Computed values

With r²SCAN+SOC, we obtain for the Ba2AuSi (11-20) surface (space group R3m) (6.7 Å thick film) a DOS within ~0.2 eV of E_F of 0.527 states/eV per atom.
Calculations on YGe3 (space group Cmcm) with r²SCAN yield a thermal expansion coefficient along the a axis at 300 K of 30.0 ×10⁻⁶ K⁻¹, an α_b (300 K) of 4.2 ×10⁻⁶ K⁻¹ and a lattice thermal expansion coefficient (1/c)(dc/dT) at 300 K of 17.4 ×10⁻⁶ K⁻¹.
Calculations on La2Pd2Pb (space group P4/mbm) with r²SCAN yield a R at λ = 450 nm of 46 %, a R at λ = 550 nm of 43 %, a R at λ = 633 nm of 47 % and a R at λ = 650 nm of 48 %.
Calculations on holes in rock-salt LaSb (space group Fm-3m) with r²SCAN+SOC (remark: The undoped crystal's own electrons and holes change the coefficient by 10 μV/K or more up to 10²⁰ per cm³ at 300 K, up to 10²⁰ at 600 K and up to 10²⁰ at 900 K, and the second set's often at heavier doping and lower temperature too. Those values, of which some even have their sign reversed, hang on the overlap, and on giving electrons and holes the same relaxation time. r2SCAN can close a real gap. HSE06 gives these bands no gap) yield a peak thermoelectric power factor per relaxation time at 300 K of 9.8 ×10¹⁰ W/(m K² s), a peak thermoelectric power factor per relaxation time at 600 K of 29 ×10¹⁰ W/(m K² s) and a peak thermoelectric power factor per relaxation time at 900 K of 48 ×10¹⁰ W/(m K² s).
Calculations on Ba6Zn5In (space group Cmmm) with r²SCAN yield a mean atomic volume of 34.8 Å^3/atom.
Calculations on Ba4YPd3O12 (space group R-3m) with r²SCAN yield a DOS at the Fermi level of 0.44 per eV per atom.
Calculations on NiIrZnGa (space group F-43m) with r²SCAN yield a C11 of 201 GPa, a C12 of 201 GPa and a C44 of 100 GPa.
With HSE06+SOC, we obtain for holes in Ba2Bi2O5 (space group P4/mmm) a peak thermoelectric power factor per relaxation time at 300 K of 2.2 ×10¹⁰ W/(m K² s), a peak thermoelectric power factor per relaxation time at 600 K of 5.2 ×10¹⁰ W/(m K² s) and a peak thermoelectric power factor per relaxation time at 900 K of 7.9 ×10¹⁰ W/(m K² s).
With r²SCAN, we obtain for Ba2Ga5Sn3 (space group C2/c) a C44 of 28.9 GPa, a C55 of 15.1 GPa, a C66 of 35.7 GPa, a C15 of 11.1 GPa, a C25 of -2.7 GPa and a C35 of -9.2 GPa.
With PET-OMat-S (machine-learned potential), we obtain for SrMoAsO6 (space group P312) (remark: without LO-TO splitting) a highest phonon wavenumber at q = 0 (without LO–TO splitting) of 703 cm-1.
With r²SCAN, we obtain for ErPdAl (space group Pnma) a plasma frequency of 3.7 eV, an rms Fermi velocity √⟨v_F²⟩ of 0.51 ×10⁶ m/s, an ω_log of 12 meV, a ħω̄_2 of 17 meV, a λ⟨(ħω)²⟩ of 93 meV² and a phonon energy at which the cumulative electron-phonon coupling λ(ω) reaches half its total of 12 meV.
With r²SCAN, we obtain for 2H delafossite AuAlO2 a conduction-band density-of-states effective mass of 0.73 m0, an effective density of states for electrons at T = 300 K of 1.6e+19 cm^-3, an energy difference between the first and second conduction bands of 1.45 eV, an effective mass (holes) of 0.98 m0, an effective hole mass for density of states calculations of 5.7 m0 and an effective density of states in the valence band at 300 K of 3.4e+20 cm^-3.
Calculations on CuIn4AlSe8 (space group P-42m) with r²SCAN+rVV10 yield a Cu-site V_zz of -0.89 ×10²¹ V/m², a Cu quadrupolar asymmetry parameter η_Q of 0.00, a modulus of the copper nuclear quadrupole coupling e²Qq/h of 4.74 MHz, a frequency of the uppermost Cu NQR line of 2.37 MHz, an In-site V_zz of -7.12 ×10²¹ V/m² and an In quadrupolar asymmetry parameter η_Q of 0.95.
With r²SCAN, we obtain for Hf2Ti4In3N3 (space group C2/c) a density of states at the Fermi level with spin-orbit coupling of 0.47 per eV per atom.
Calculations on Zn2O (space group Pm) with r²SCAN yield a mean atomic volume of 13.1 Å^3/atom.
With r²SCAN+rVV10, we obtain for lanthanum diselenide (LaSe2) (space group P4bm) a calculated bandgap of 0.47 eV. As measured, LaSe2 (P21/c) has a band gap of 1.06 eV (film, optical transmission).
Calculations on α-iron with r²SCAN yield a DOS within ~0.2 eV of E_F of 0.624 states/eV per atom, a mean Fermi speed of 5.131 10⁵ m/s, a spin polarisation in the vicinity of the Fermi level of -64.34 % and a maximum local spin moment of 2.810 Bohr magnetons. In experiments on it, the ordered moment is 2.18 μB (for Fe, spin moment, 3d plus 4s, neutron diffraction).
With r²SCAN, we obtain for In7GaO12 (space group C2/c) a shear elastic modulus of 67.5 GPa, a Young's modulus (Y) of 179 GPa, a lateral contraction ratio ν of 0.33, a crystal density of 6.98 g/cm³, a modulus of hydrostatic compression of 172 GPa and a Ranganathan–Ostoja-Starzewski anisotropy index of 0.00.
With r²SCAN+rVV10, we obtain for C48H20Cl4 (space group P-1) a formation energy from the elements of 0.03 eV per atom.
With LDA, we obtain for CaIrFeGe2 (space group I-4m2) a magnetic moment of 0.08 μB/atom.
Calculations on SrB3C3 clathrate with r²SCAN yield a resistivity ρ at 300 K of 49.2 micro-ohm cm.
With r²SCAN, we obtain for Sc2IrO6 (space group P4_2/mnm) a mean atomic volume of 11.7 Å^3/atom.
With r²SCAN, we obtain for Rb3Hg2ZnF9 (space group P-3m1) a m_e* of 0.43 m0.
With r²SCAN+rVV10, we obtain for C38H20N4O2 (space group P-1) an average Bader charge of C of 0.15 e, an average Bader charge of H of 0.07 e, an average Bader charge of O of -1.15 e and an average Bader charge of N of -1.25 e.
With r²SCAN, we obtain for NbV2Ru (space group P4/mmm) a DOS at the Fermi level of 0.48 per eV per atom.
Calculations on a Be substitutional on Ga adjacent to a C substitutional on O in β-gallium oxide with HSE yield a metastable (+/0) thermodynamic transition level above the valence band edge of 3.30 eV, a metastable donor ionization energy (+/0) of 0.88 eV, a metastable acceptor ionization energy (0/−) of 3.09 eV and a metastable (0/−) thermodynamic transition level below the conduction band edge of 1.09 eV.
Calculations on Co3ZnIn2 (space group P4/mmm) with r²SCAN yield a maximum local spin magnetic moment μ_spin within a sphere of 1.50 Bohr magnetons.
With r²SCAN, we obtain for the (100) surface of PaO(BO3) (space group P-1) a surface ionization potential of 7.42 eV.
With r²SCAN, we obtain for SrCaGa2N2 (space group P4mm) (at 600 K) a 50% quantile of the κ_L-weighted phonon frequency distribution for a 100 nm grain size of 94 cm-1 and a 90% quantile of the κ_L-weighted phonon frequency distribution for a 100 nm grain size of 360 cm-1.
Calculations on La3Ir3Ga (space group Cmcm) with r²SCAN yield a per-atom electron population of the occupied Ga(4s) states of 1.2, a Ga 4s-band center vs. E_F (occupied states) of -7.06 eV, a per-atom electron population of the occupied Ga(4p) states of 2.0 and a Ga 4p-band center vs. E_F (occupied states) of -3.27 eV.
With r²SCAN, we obtain for RbInSbH (space group P3m1) (with the lattice vectors of RbGaSbH) an ε_s of 9.4.
With HSE, we obtain for NaSr2AlP3 (space group C2/m) a calculated bandgap of 0.98 eV.